Calculated properties

Cs2TlSbI6 (R-3) / r2SCAN / calculated density 4.55 g cm⁻³ / cohesion energy 2.39 eV atom⁻¹
NaLi₂AlAs₂ (I4̄2d) / r2SCAN / mean atomic volume 19.8 A^3/atom
SiGe (P-3m1) / PBE+D2 / mean atomic volume 21.0 A^3/atom
LuPd2Si2 (I4/mmm) / r2SCAN / fraction of incident solar radiation absorbed by a flat surface 39 % / LSPR quality factor −ε′/ε″ (λ = 633 nm) 0.45 / optical reflectance for 633 nm light 59 % / visible light transmittance of a film 10 nm thick 40 % / reflectivity difference ΔR between polarisations at λ = 633 nm 19 points / ⟨ε2^inter⟩ (λ = 800–2500 nm) 27.2
BaPd (P6₃/mmc) / PBEsol with the coupling to phonons / Sommerfeld constant γ 1.15 mJ/(mol K²)
TaMoTe₄ (Pmn2₁) / r²SCAN+rVV10 / calculated density 8.37 g cm⁻³ / energy relative to the most stable decomposition products 6 meV atom⁻¹ / cohesion energy 4.42 eV atom⁻¹ / density of states at the Fermi level 0.38 per eV per atom
NaLiIr2O4 (P2/m) / WC (remark: doubtful) / direction-averaged hole mass mh (harmonic mean) 2.300 m_e
MgO: MgO with 1 C, 2 O, 1 Ti and 1 H added, and 1 Mg removed, in charge state +1, structure 2d89c4 / PBEsol / energy change from the start 0.68 eV
B2 YZn (Pm-3m) / PBEsol / calculated density 5.875 g cm⁻³ / mean distance to the closest neighbouring atom 3.048 angstrom / cell length a 3.520 angstrom / ⟨d⟩ from the Zn site to its 8 NNs 3.048 angstrom [measured: a = 3.577 Å]
AgBiOSe (P4/nmm) / HSE06+D3 / mean atomic volume 18.0 A^3/atom
ZrAlGe (I4/mmm) / r2SCAN / heat of formation -0.56 eV atom⁻¹
CsKWO4 (C2/m) / r2SCAN / calculated density 4.73 g cm⁻³ / energy relative to the most stable decomposition products 22 meV atom⁻¹ / cohesion energy 5.32 eV atom⁻¹
K₂MgCdF₆ (P4/mmm) / r2SCAN / heat of formation -3.12 eV atom⁻¹
CaH2GeO4 (I-42d), at 6 GPa / r2SCAN (remark: doubtful: two programs disagree under PBEsol) / shortest Ge–neighbor distance in the first coordination shell 1.750 angstrom / maximum first-shell Ge–neighbour separation r_max 1.750 angstrom
ZrTiN₂ (Pmmn) / PBEsol / density of states N(E) averaged over approximately EF ± 0.2 eV 0.375 states/eV per atom
KLiSe (P4/nmm), at the lattice parameters of KLiTe / LDA / lowest q = 0 optical phonon frequency ν_opt (minus sign if imaginary) 67.06 cm-1
SnS co-doped with 10^19.46 cm⁻³ Na and 10^19.4 cm⁻³ Pb and grown at 200 °C with an anion share of 1 / HSE (33% exact exchange) / acceptor ionization energy 0.00140 eV
TaHfC₂ (P4/mmm), at the lattice parameters of TaNbC₂ / revPBE / density of states N(E) averaged over approximately EF ± 0.2 eV 0.256 states/eV per atom / mean magnitude of the group velocity on the Fermi surface 8.107 10⁵ m/s
MoSiC₂ (P4̄m2) / MACE-MPA-0 (machine-learned potential) / heat of formation 0.23 eV atom⁻¹
Pb₂Pt₃O₈ (C2/m) / r2SCAN / calculated density 9.76 g cm⁻³ / cohesion energy 4.33 eV atom⁻¹
Ca₂FeWO₆ (P1̄) / r²SCAN+U / maximum local moment m_max 3.91 μ_B / magnetic polarization J 0.00 T / lowest energy among non-FM spin configurations, referenced to FM -75 meV per magnetic atom
NH₄VO₃ (Pbcm) / HSE06 / calculated Eg 4.70 eV
C₂O₂N₂S₂ (C2/c) / r²SCAN+D4 / calculated direct band gap 1.62 eV
BiZrO3(IO3) (P21/c) / r²SCAN+rVV10 / heat of formation -1.79 eV atom⁻¹
CsCl-type NbRu / r2SCAN / calculated density 10.17 g cm⁻³ / cohesion energy 6.58 eV atom⁻¹ / density of states at the Fermi level 1.26 per eV per atom
Tl₄MgI₆ (Im3̄m) / HSE06 / calculated direct band gap 3.00 eV
LiMgH3 (R3) / r2SCAN / calculated density 1.18 g cm⁻³ / energy relative to the most stable decomposition products 43 meV atom⁻¹ / cohesion energy 2.36 eV atom⁻¹
Li₂PtGa (F4̄3m) / r2SCAN / calculated density 8.51 g cm⁻³ / cohesion energy 3.61 eV atom⁻¹ / density of states at the Fermi level 0.33 per eV per atom
MgZr₂Si₂ (P4/mbm) / r2SCAN / calculated density 4.79 g cm⁻³ / cohesion energy 5.17 eV atom⁻¹ / density of states at the Fermi level 0.688 per eV per atom
Na₂PtGe (Cmcm) / r2SCAN / calculated density 5.98 g cm⁻³ / cohesion energy 3.23 eV atom⁻¹ / density of states at the Fermi level 0.38 per eV per atom
CaCN2 (R-3m) / a hybrid's calculation of manganese's light (HSE06 ΔSCF on r²SCAN+U's structure, scaled to measurement) / Mn²⁺ photoluminescence (PL) energy 1.91 eV
NaLi5Sn2 (P4/mmm) / r2SCAN / calculated density 3.20 g cm⁻³ / energy relative to the most stable decomposition products 28 meV atom⁻¹ / cohesion energy 2.31 eV atom⁻¹ / density of states at the Fermi level 0.38 per eV per atom